With r²SCAN, we obtain for Fe₃Ni₃B₂ in P2₁, #4 a formation energy of -0.17 eV per atom.

With r2SCAN+U, we obtain for Sr₄NiO₅ in Pmmn, #59 a formation energy of -2.64 eV per atom.

Calculations on LiPt₂Al in I4/mmm, #139 with r²SCAN yield a formation energy of -1.01 eV per atom.

Calculations on Cu₃Al₅ in Pmm2, #25 with PET-MAD-S 1.6 (machine-learned potential) yield a formation energy of -0.09 eV per atom.

With r2SCAN+D4, we obtain for Ti₂AsTe₂ in R3̄m, #166 a formation energy of -0.94 eV per atom.

Measurements on TlCuSe2 (I-42d) find a formation enthalpy of -97.91 kJ/mol (298 K, EMF with Cu4RbCl3I2 solid electrolyte). With BLYP, we obtain for TlCuSe₂ in I4̄2d, #122 a formation energy of -0.27 eV per atom.

With WC, we obtain for Ta₂Ru in P4/mmm, #123 a formation energy of -0.26 eV per atom.

With r²SCAN, we obtain for HfCrGe in Pnma, #62 a formation energy of -0.51 eV per atom.

Calculations on TaVCrRu in P4mm with GGA-PBEsol yield a formation energy of -0.24 eV per atom.

Calculations on PaO₂F in P3m1, #156 with r²SCAN yield a formation energy of -3.87 eV per atom.

Calculations on Sc₅Ir₃ in P6₃/mcm, #193 with GGA-PBEsol yield a formation energy of -0.79 eV per atom.

Calculations on Cu₅MoO₄ in P1̄, #2 with r²SCAN yield a formation energy of -0.87 eV per atom.

Calculations on Ba2ZrPbO6 in C2/m with r2SCAN+rVV10 (remark: doubtful: it includes the strain energy of another functional's geometry) yield a formation energy of -2.88 eV per atom.

Calculations on Hf₄AlPb in I422, #97 with GGA-PBEsol yield a formation energy of -0.16 eV per atom.

With r²SCAN, we obtain for SrAuSi₃ in I4mm, #107 a formation energy of -0.38 eV per atom.

Calculations on RbTlPu₂Cl₈ in P2/m, #10 with r2SCAN+rVV10 yield a formation energy of -2.19 eV per atom.

With optB88-vdW, we obtain for ReW3Se7Te in P3m1 a formation energy of -0.38 eV per atom.

With HSE, we obtain for NaLiTa₂O₆ in R3, #146 (ordered, space group R3, 23% unlike pairs) a formation energy of -2.55 eV per atom.

Calculations on Pt₂Ga₁₃ in P1̄, #2 with r²SCAN yield a formation energy of -0.17 eV per atom.

Calculations on Er₂NO in R3̄m, #166 with GGA-PBEsol (remark: not the ground state; doubtful: the run may have ended in a false, metastable or unconverged electronic or spin state) yield a formation energy of -2.47 eV per atom.

With TM, we obtain for InGa₂AlO₆ in R3̄, #148 (remark: doubtful: it includes the strain energy of another functional's geometry) a formation energy of -2.12 eV per atom.

With HSE, we obtain for ZnSi3 in P-6m2 a formation energy of 0.52 eV per atom.

With DFT-LDA, we obtain for Rb₂GeBr₂I₂ in I4/mmm, #139 a formation energy of -1.44 eV per atom.

Experimentally, TiSi (Pnma) has a formation enthalpy of -145 kJ/mol (direct reaction calorimetry). Calculations on B27 TiSi with DFT-LDA yield a formation energy of -0.85 eV per atom.